Calculated properties

PBEsol gives B2PSb [R3m, #160] (remark: without LO-TO splitting) a highest optical phonon frequency at Γ of 764 cm^-1. MACE-MPA-0 (machine-learned potential) gives MgCd2Zn3O6 [P3m1] (remark: without LO-TO splitting) a highest optical phonon frequency at Γ of 548 cm^-1. r2SCAN+rVV10 gives MgMoTeO6 [P2_12_12, #18] (remark: without LO-TO splitting) a highest optical phonon frequency at Γ of 979 cm^-1. HSE06 gives Na2Ti6O13 [C2/m, #12] (remark: without LO-TO splitting) a highest optical phonon frequency at Γ of 978 cm^-1. PBEsol predicts that delafossite CuAlO2 [R-3m, #166] (+1.5% uniaxial strain along [11-20]) (remark: without LO-TO splitting) has a highest optical phonon frequency at Γ of 750 cm^-1. Experiment gives unstrained CuAlO2 (delafossite, R-3m) a highest zone-centre phonon of 767 cm⁻¹ (powder, Raman spectroscopy). r2SCAN predicts that B2 IrAl [Pm-3m, #221] (remark: without LO-TO splitting) has a highest optical phonon frequency at Γ of 294 cm^-1. PET-OMat-S (machine-learned potential) gives rock-salt LaS (-2.4% biaxial strain in the (001) plane) (remark: without LO-TO splitting) a highest optical phonon frequency at Γ of 285 cm^-1. LDA gives rock-salt CaS (remark: without LO-TO splitting) a highest optical phonon frequency at Γ of 243 cm^-1. In experiments on it, the highest zone-centre phonon is 229 cm⁻¹ (single crystal, infrared reflection). r2SCAN gives Li5NCl2 [P-3m1, #164] (remark: without LO-TO splitting) a highest optical phonon frequency at Γ of 663 cm^-1. r2SCAN gives Na3TlCl4 [Pm-3m, #221] (remark: without LO-TO splitting) a highest optical phonon frequency at Γ of 157 cm^-1. PBEsol gives layered LiCoO2 [R-3m, #166] (+1.2% biaxial strain in the (0001) plane) (remark: without LO-TO splitting) a highest optical phonon frequency at Γ of 577 cm^-1. In experiments on unstrained LiCoO2 (R-3m), the highest zone-centre phonon is 594 cm⁻¹ (powder, Raman mapping). PBEsol gives stannite Cu2ZnGeS4 [I-42m] (remark: without LO-TO splitting) a highest optical phonon frequency at Γ of 367 cm^-1.